{"formula": "BiSrLi", "sg": "Pnma, #62", "xc": "r²SCAN+rVV10", "shear modulus [GPa]": 26.6, "Young's modulus [GPa]": 63.0, "Poisson ratio": 0.19, "density [g/cm³]": 5.88, "hydrostatic bulk modulus [GPa]": 33.0, "universal anisotropy index": 0.28}
{"formula": "Ga₀.₈₆₇Ru₀.₁₃₃As", "sg": "F-43m, #216", "case": "random substitutional alloy", "xc": "r2SCAN meta-GGA", "mixing energy [meV/atom]": 60.8, "interaction parameter [eV per shared site]": 1.052, "density [g/cm³]": 5.49, "volume above Vegard's law [%]": 0.6}
{"formula": "Ti6Ni2N", "sg": "C2/m", "xc": "r2SCAN meta-GGA", "plasma frequency [eV]": 2.64, "rms Fermi velocity [×10⁵ m/s]": 2.12, "resistivity times mean free path [×10⁻¹⁶ Ω m²]": 16.0, "lowest plasma frequency [eV]": 2.19, "highest plasma frequency [eV]": 3.03, "resistivity times mean free path along best axis [×10⁻¹⁶ Ω m²]": 13.6}
{"formula": "C₁₂H₃₀O₂₄Sm₂", "sg": "P-1, #2", "xc": "r²SCAN+rVV10", "shear modulus [GPa]": 9.3, "Young's modulus [GPa]": 24.5, "Poisson ratio": 0.31, "density [g/cm³]": 2.23, "hydrostatic bulk modulus [GPa]": 20.0, "universal anisotropy index": 1.4}
{"formula": "WTi₅", "sg": "P-62m, #189", "xc": "r2SCAN meta-GGA", "plasma frequency [eV]": 3.20, "rms Fermi velocity [×10⁵ m/s]": 2.20, "resistivity times mean free path [×10⁻¹⁶ Ω m²]": 11.3, "lowest plasma frequency [eV]": 3.01, "highest plasma frequency [eV]": 3.54, "resistivity times mean free path along best axis [×10⁻¹⁶ Ω m²]": 8.90}
{"formula": "ordered Zr₀.₁₈₇₅Ti₀.₈₁₂₅", "sg": "Amm2, #38", "xc": "r2SCAN meta-GGA", "remark": "metallic, and in good metals electrons carry most of the heat", "bulk over shear modulus": 2.41, "longitudinal sound speed [km/s]": 5.83, "transverse sound speed [km/s]": 3.01, "mean sound speed [km/s]": 3.37, "Debye temperature [K]": 380, "minimum lattice thermal conductivity [W/(m K)]": 0.94}
{"formula": "Y₄AsSe₃", "sg": "Pm-3m, #221", "case": "substitutional Gd on the Y site (GdY) (next to 2 As and 4 Se), 1 in every 16 substituted", "xc": "HSE06 hybrid DFT", "substitution energy [eV]": 0.12}
{"formula": "UBa₂Cs₃Se₆", "sg": "C2/m, #12", "case": "300 K", "xc": "r²SCAN+rVV10", "frequency below which heat is carried (50%) [cm-1]": 28, "frequency below which heat is carried (90%) [cm-1]": 82}
{"formula": "PbBi2Ta2O9", "sg": "Cmcm", "xc": "r2SCAN meta-GGA", "r2SCAN gap without the coupling [eV]": 2.42}
{"formula": "Y2SnGe", "sg": "Amm2", "case": "3 + 3 superlattice", "xc": "r²SCAN+D3(BJ)", "remark": "doubtful: it includes the strain energy of another functional's geometry", "formation energy [eV/atom]": -0.95}
{"formula": "KBe2BO3F2", "sg": "R32", "xc": "r²SCAN+D3(BJ)", "mean electronic relative permittivity": 2.147, "long-wavelength refractive index (mean over directions)": 1.465, "birefringence (extraordinary less ordinary index)": -0.080, "experimental value": "refractive index 1.492 (at 400 nm, in the basal plane), size of the birefringence 0.08 (single crystal, at 200 nm)"}
{"formula": "FeCo3B4", "sg": "Pm", "xc": "PET-OMat-S (machine-learned potential)", "shear modulus (Hill average) [GPa]": 144.7, "Young's modulus (Hill average) [GPa]": 372.4, "Poisson's ratio (Hill average)": 0.287}
{"formula": "Mn2AlSi", "sg": "I4/mmm", "xc": "r2SCAN meta-GGA", "mean on site force constant (Mn) [N/m]": 147, "mean on site force constant (Al) [N/m]": 153, "mean on site force constant (Si) [N/m]": 129}
{"formula": "IrK₂Cl₄F₂", "sg": "C2/m, #12", "xc": "r2SCAN meta-GGA", "formation energy [eV/atom]": -1.75}
{"formula": "Co₂TiHfSb₂", "sg": "Pm, #6", "xc": "r2SCAN meta-GGA", "energy above hull [meV/atom]": 9, "cohesive energy [eV/atom]": 4.93, "density [g/cm³]": 9.29, "formation energy with spin-orbit coupling [eV/atom]": -0.665}
{"formula": "AlInN₂ (100) [wurtzite (11-20)]/PbI₂ (0001) [4H polytype]", "xc": "r²SCAN+rVV10", "work of separation [J/m²]": 0.37, "shortest distance across [Å]": 2.36, "interface dipole [eV]": 0.35}